| Compound | Space group | Method | Volume [Å³ per atom] | lab value |
|---|---|---|---|---|
| Sr2In6Ge | P-3m1 | r²SCAN | 27.6 | - |
| zb-CrAs | - | r2SCAN+rVV10 | 22.2 | CrAs (Pnma): volume 15.57 Å³/atom (diffraction) |